cubic AlAs: calculated and measured properties

### Volume
| source | value | notes |
|---|---|---|
| PET-MAD-S 1.6+D3(BJ) (machine-learned potential) | 22.58 Å³/atom | calculated |
| CHGNet 0.3.0+D3(BJ) (machine-learned potential) | 22.52 Å³/atom | calculated |
| DFT-LDA | 22.38 Å³/atom | calculated |
| r²SCAN | 22.87 Å³/atom | calculated |
| vdW-DF2 | 24.75 Å³/atom | calculated |
| TM | 22.62 Å³/atom | calculated |
| PW91 | 23.52 Å³/atom | calculated |
| r²SCAN0 | 22.63 Å³/atom | calculated |
| PBE0 | 22.92 Å³/atom | calculated |
| r²SCAN+rVV10 | 22.72 Å³/atom | calculated |
| GGA-PBE | 23.56 Å³/atom | calculated |
| PET-OMat-S (machine-learned potential) | 23.56 Å³/atom | calculated |
| GGA-PBEsol | 22.92 Å³/atom | calculated |
| HSE | 22.96 Å³/atom | calculated |
| experiment | 22.67 Å³/atom | diffraction |

### Hole mobility at 300 K
| source | value | notes |
|---|---|---|
| PBEsol on HSE06 bands + spin-orbit coupling | 188.5 cm²/(V s) | calculated |
| experiment | 100 cm²/(V s) | zincblende |
| experiment | 105 cm²/(V s) | 300 K, Hall mobility, relatively pure samples |
| experiment | 200 cm²/(V s) | 291 K |

### Melting point
| source | value | notes |
|---|---|---|
| r²SCAN | 1952 K | calculated |
| experiment | 1770 °C, or 2043 K | - |

### Electronic dielectric constant
| source | value | notes |
|---|---|---|
| RPBE+D4 | 9.042 | calculated |
| HSE06, on the structure from r²SCAN+rVV10 | 8.13 | calculated |
| r²SCAN | 8.2 | calculated |
| HSE | 8.16 | calculated |
| GGA-PBE | 9.54 | calculated |
| r²SCAN, on the r²SCAN+D4 structure | 8.17 | calculated |
| DFT-LDA | 9.545 | calculated |
| HSE06+D3 | 8.05 | calculated |
| r²SCAN+D3 | 8.16 | calculated |
| r²SCAN, on the r²SCAN+rVV10 structure | 8.18 | calculated |
| revPBE | 9.42 | calculated |
| GGA-PBEsol | 9.565 | calculated |
| r²SCAN with independent particles and r²SCAN's gap, on the r²SCAN structure | 8.43 | calculated |
| PBE0 | 8.03 | calculated |
| experiment | 8.16 | zincblende |
| experiment | 8.5 | - |
| experiment | 8.2 | zinc-blende |
| experiment | 8.18 | zincblende |

### Heat capacity at 300 K
| source | value | notes |
|---|---|---|
| GGA-PBEsol | 44.22 J/(K mol AlAs) | calculated |
| first-order quasi-harmonic phonons in HSE06 (with r²SCAN's k-mesh correction) | 44 J/(K mol AlAs) | calculated |
| DFT-LDA | 44.04 J/(K mol AlAs) | calculated |
| r²SCAN, quasi-harmonic to first order, at constant pressure, with the electrons' part, if any | 44 J/(K mol AlAs) | calculated |
| r²SCAN+rVV10, quasi-harmonic to first order, at constant pressure, with the electrons' part, if any | 44 J/(K mol AlAs) | calculated |
| PET-OMAD-S (machine-learned potential) | 44.38 J/(K mol AlAs) | calculated |
| r²SCAN | 43.98 J/(K mol AlAs) | calculated |
| a learned potential, quasi-harmonic to first order, at constant pressure, without any electrons' part, on a structure that the potential relaxed and DFT didn't | 43.8 J/(K mol AlAs) | calculated |
| GGA-PBE | 44.48 J/(K mol AlAs) | calculated |
| experiment | 43.2 J/(mol K) | heat capacity, 300 K, handbook value |
| experiment | 46 J/(mol K) | heat capacity, single crystal |
| experiment | 45.8 J/(mol K) | heat capacity, cubic, 300 K |

### TO phonon
| source | value | notes |
|---|---|---|
| GGA-PBE | 346 cm⁻¹ | calculated |
| revPBE+D3 | 367 cm⁻¹ | calculated |
| PET-MAD, harmonic, on a structure that the potential relaxed and DFT didn't | 353 cm⁻¹ | calculated |
| PBE0 | 362 cm⁻¹ | calculated |
| GGA-PBEsol | 353 cm⁻¹ | calculated |
| r²SCAN+rVV10 | 360 cm⁻¹ | calculated |
| AM05 | 351 cm⁻¹ | calculated |
| B3LYP | 351 cm⁻¹ | calculated |
| r²SCAN | 358 cm⁻¹ | calculated |
| revPBE | 341 cm⁻¹ | calculated |
| DFT-LDA | 358 cm⁻¹ | calculated |
| rVV10 | 341 cm⁻¹ | calculated |
| HSE | 361 cm⁻¹ | calculated |
| PBE+D3 | 359 cm⁻¹ | calculated |
| experiment | 363 cm⁻¹ | zincblende, 300 K |
| experiment | 364 cm⁻¹ | zincblende |
| experiment | 361 cm⁻¹ | - |